Calculated properties

trigonal Y4Rh3O4(OH)2Se2S2 [P-3m1], (0001) face
functional: r2SCAN+D4
surface energy: 0.24 J/m²

Sc8Pt4Cu2ZnCd [P2/m]
functional: r2SCAN
density of states within about 0.4 eV of the Fermi level: 0.582 states/eV per atom

monoclinic NaAsS2 [P2_1/c]
functional: r2SCAN+rVV10
shear modulus: 11 GPa
Young's modulus: 29 GPa

triclinic magnesium manganese tungsten oxide (MgMnW2O8) [P-1], 2 + 2 superlattice
functional: r2SCAN
remark: not the ground state
mean electron effective mass: 2.09 electron masses

CaGa2O4 [Fd-3m]
functional: PBEsol
highest zone-centre vibration of the computed cell: 685.7 cm⁻¹
Poisson's ratio (Hill average): 0.381

Co3(PO4)2 [Cmce]
functional: HSE06
largest atomic moment: 2.65 μB
magnetisation: 0.00 T
lead of parallel spins over the best other order: -3 meV per magnetic atom
experimental value: Co3(PO4)2 (P21/c): ordered moment 3.77 μB (single crystal, for Co, 4.2 K, single-crystal neutron diffraction)

ζ-Mn2N
functional: PBEsol+DMFT at 600 K
magnetic ions' share of the states at the poorer edge of the gap by DMFT, taken as 0 if there is no gap or a wide band sets it: 0.00 %
mean lasting moment of the Mn atoms by DMFT: 3.70 μB

AgRhGeS4 [Imma], at 300 K
functional: r2SCAN
frequency below which heat is carried (50%): 42 cm-1
frequency below which heat is carried (90%): 146 cm-1

tetragonal La4YIn5 intermetallic [P4/mmm]
functional: r2SCAN
interband ε2 (0.5 eV): 28
interband ε2 (0.75 eV): 43
interband ε2 (1 eV): 46
interband ε2 (1.25 eV): 39
interband ε2 (1.5 eV): 32
interband ε2 (2 eV): 21

monoclinic C8H40N4O16P4 [P2_1/c], (010) face, H-terminated, with H, CH (out of CH3), O (out of PO), H (out of H2N), O, HN (out of H2N), P (out of PO), 2 H (out of CH3), CHO and O beneath
functional: r2SCAN+rVV10
outer atoms move out from slab middle (H): -0.03 Å

Al8As7Sb [R3]
functional: LDA
median energy of the optical transitions: 3.282 eV

orthorhombic calcium zinc silicide (Ca2Zn3Si) [Fmmm]
functional: r2SCAN
width of hyperbolic range: 0.00 eV
mean interband ε2 from 800 to 2500 nm: 35

CsNa2Bi [Fm-3m], (110) surface, 11.5 Å film
functional: TM
surface electron affinity: 2.18 eV

monoclinic potassium scandium neptunium sulfide (K2Sc2NpS6) [C2/m]
functional: r2SCAN+rVV10
rms displacement along one axis at 0 K (K): 0.063 Å
rms displacement along one axis at 0 K (Sc): 0.047 Å
rms displacement along one axis at 0 K (Np): 0.031 Å
rms displacement along one axis at 0 K (S): 0.052 Å

AuGe2S2 [C2/m]
functional: r2SCAN+rVV10
states at the Fermi level: 0.28 per eV per atom

tetragonal Y3Zn2Ga intermetallic [P4/mmm]
functional: r2SCAN
mean interband ε2 from 800 to 2500 nm: 17

tetragonal titanium tin oxide (TiSnO4) [I4_1md]
functional: r2SCAN
r2SCAN gap without the coupling: 2.20 eV

rhombohedral gadolinium iridium boride (Gd3Ir7B2) [R-3m]
functional: r2SCAN
depth of absorption at 30.4 nm by TDDFT: 13.8 nm
depth of absorption at 58.4 nm by TDDFT: 6.4 nm
reflectance at 30.4 nm by TDDFT: 2.47 %
reflectance at 58.4 nm by TDDFT: 14.2 %

cubic ordered Ga0.25Al0.75N [P-43m]
functional: r2SCAN
mean electron effective mass: 0.45 electron masses

Zn0.633Cr0.367Te [F-43m], chemically disordered alloy
functional: r2SCAN+rVV10
mixing energy: 35.4 meV/atom
interaction parameter: 0.305 eV per shared site
net spin moment: 0.73 μB/atom
density: 5.43 g/cm³
volume above Vegard's law: -0.1 %

SnSb2Te4/PtSTe bilayer
functional: HSE06 with r2SCAN's spin-orbit shift
theoretical lower sheet's gap: 1.230 eV
theoretical upper sheet's gap: 0.585 eV

monoclinic Li3V2O4F2 [P2_1/m]
functional: r2SCAN+U
formation energy: -2.68 eV per atom

tetragonal lithium rhodium carbide (Li2Rh2C) [P4/mmm]
functional: r2SCAN+rVV10
elongation of the equilibrium shape: 1
flatness of the equilibrium shape: 1.68
share of the equilibrium shape on its main form of face: 34 %
mean surface energy of the equilibrium shape: 1.60 J/m²
formation energy of a 5 nm particle: 0.020 eV per atom
sphericity of the equilibrium shape: 0.91

tetragonal yttrium palladium silver germanide (Y2Pd3AgGe4) [P-4m2]
functional: r2SCAN
resistivity times mean free path along worst axis: 16.4 ×10⁻¹⁶ Ω m²